formula; symmetry; case; method; remark; result; experiment
cubic CoSc₂O₄; Fd3̄m; -; r2SCAN+U; -; magnetic moment 0.00 μB/atom; -
rhombohedral Sc₈P₃Te₄Se; R3̄m; -; r²SCAN; -; "spectral position of the reflectivity minimum 450 nm; reflectance at the dip 29 %"; -
monoclinic ZrSnSi₂O₇; C2; -; r²SCAN; -; bulk modulus B 117 GPa; -
monoclinic Ba₂TeO₅; C2/c; free carriers (electrons); r2SCAN+SOC; -; "S at carrier concentration 1e+18 cm⁻³ and T = 300 K -423 μV/K; S at carrier concentration 1e+19 cm⁻³ and T = 300 K -231 μV/K; S at carrier concentration 1e+20 cm⁻³ and T = 300 K -80 μV/K; S at carrier concentration 1e+21 cm⁻³ and T = 300 K -21 μV/K"; -
orthorhombic ScTaCo₂Sb₂; Pmn2₁; free carriers (electrons); HSE06+SOC; -; "S at carrier concentration 1e+18 cm⁻³ and T = 300 K -588 μV/K; S at carrier concentration 1e+19 cm⁻³ and T = 300 K -393 μV/K; S at carrier concentration 1e+20 cm⁻³ and T = 300 K -217 μV/K; S at carrier concentration 1e+21 cm⁻³ and T = 300 K -79 μV/K"; -
rhombohedral RbNaGa₂Cl₈; R3̄; -; r2SCAN+rVV10; -; "electric field gradient Vzz at Rb -0.87 ×10²¹ V/m²; quadrupole asymmetry parameter for rubidium 0.00; Rb quadrupolar coupling magnitude 2.80 MHz; highest-frequency Rb NQR line 1.40 MHz; electric field gradient Vzz at Na -0.08 ×10²¹ V/m²; quadrupole asymmetry parameter for sodium 0.00"; -
TiNbRu2; Fm-3m; -; r²SCAN; -; bulk modulus B0 240 GPa; -
C13H13BrN2O4; P-1; -; r2SCAN+rVV10; -; "n(C 2p) per atom summed over filled states 2.8; normalized first moment of the occupied C 2p projected density of states about the VBM -4.90 eV; n(H 1s) per atom summed over filled states 0.6; normalized first moment of the occupied H 1s projected density of states about the VBM -5.50 eV; n(O 2p) per atom summed over filled states 4.5; normalized first moment of the occupied O 2p projected density of states about the VBM -4.13 eV"; -
Sr10Mg2Fe3Mo5O30; P-1; -; r2SCAN+U; -; effective mass of electrons 3.70 m_0; -
trigonal CsSb(SO₄)₂ (011̄2) surface; P3̄; -; r2SCAN+rVV10; -; surface energy γ 0.18 J/m²; -
vasilite (Pd₁₆S₇); -; neutral palladium monovacancy (V_Pd), Wyckoff position 8c at (0.12, 0.12, 0.12), Pd-rich limit; r²SCAN; -; "formation energy of the unrelaxed defect 0.54 eV; total magnetic moment change ΔM 0.0 μ_B"; -
orthorhombic Ca₂Zn₃Ge; Pmc2₁; -; r²SCAN; -; "n(Zn 3d) per atom summed over filled states 10; occupied Zn 3d band center relative to the Fermi level -7.49 eV; n(Ge 4s) per atom summed over filled states 1.7; occupied Ge 4s band center relative to the Fermi level -8.56 eV; n(Ge 4p) per atom summed over filled states 4.3; occupied Ge 4p band center relative to the Fermi level -2.46 eV"; -
monoclinic KEuSiS₄; P2₁; -; PBE; -; volume 26.6 A^3/atom; volume = 24.64 Å³/atom (170 K, diffraction)
orthorhombic K₃Zn(NO₃)Cl₄; Pnma; -; r²SCAN; without LO-TO splitting; highest-frequency Γ mode without LO–TO splitting 1425 cm-1; -
triclinic MgV₄O₁₀; P1̄; -; r2SCAN+U; -; "depth of the other spin channel's band edge below the valence band maximum 1.55 eV; CBM offset between the two spin channels 0.13 eV"; -
rhombohedral Sr₃DyRhO₆; R3̄c; at T = 600 K; r²SCAN; -; "κ_lat 2.8 W/m-K; lattice contribution to thermal conductivity in the isotopically pure limit 2.8 W/m-K; lattice thermal conductivity at a crystallite size of 100 nm 2.3 W/m-K; phonon thermal diffusivity Dph 0.99 mm²/s; isochoric volumetric heat capacity 2.78 MJ/(m³ K); anharmonic phonon linewidth as a percentage of phonon frequency (weighted by heat capacity) 3.9"; -
Sr0.25Ca0.75Ta2O6; Pnma; random alloy; HSE06; -; "calculated SOC-corrected band gap 5.05 eV; calculated Eg bowing factor -0.02 eV"; -
monoclinic Zn₂Si₂AsP₃; C2; at T = 300 K; r²SCAN; -; "median MFP of heat-carrying phonons 430 nm; median speed of heat-carrying phonons 3.5 km s⁻¹; median lifetime of heat-carrying phonons 110 ps"; -
hexagonal CaRh₆P₄; P6̄m2; -; r²SCAN; -; "colour parameter L* 76; colour parameter a* 1; b* coordinate in CIELAB colour space -3; C* (CIELAB color) 3"; -
Y3Cu8Zn3; Immm; -; r²SCAN; -; "bare Drude plasma energy 4.24 eV; minimum Drude plasma frequency over polarization directions 3.84 eV; lowest-energy plasmon 12.83 eV; plasmonic quality factor −ε1/ε2 at 633 nm 0.90; percentage of solar radiation absorbed by an opaque slab 30 %; T_vis of a 10 nm film 31 %"; -
tetragonal TiMo₂Cr; P4/mmm; -; r²SCAN; -; lowest zone-center optical phonon frequency (negative if imaginary) 152.1 cm-1; -
monoclinic Ag₃AuZn; C2/m; -; r²SCAN; -; "electric field gradient Vzz at Zn 2.02 ×10²¹ V/m²; quadrupole asymmetry parameter for zinc 0.57; Zn quadrupolar coupling magnitude 5.95 MHz; highest-frequency Zn NQR line 1.69 MHz"; -
MgNiIn; Fddd; (111) surface, no spin; r²SCAN; -; work function φ 4.15 eV; -
monoclinic InAsSe₃; C2/m; selenium on the arsenic site (Se_As); r2SCAN+rVV10 with HSE06 band edges; further charges may be stable; "zero-phonon line energy E_ZPL for capture of an electron by the defect with charge 0 0.34 eV; reorganisation energy λ for electron capture by a centre of charge 0 0.26 eV; mean phonon energy Eph for capture of an electron by the 0 charge state 15 meV; lower bound on the Huang–Rhys factor S for electron capture in charge state 0 17.1; classical barrier for nonradiative electron capture in the 0 charge state 0.01 eV"; -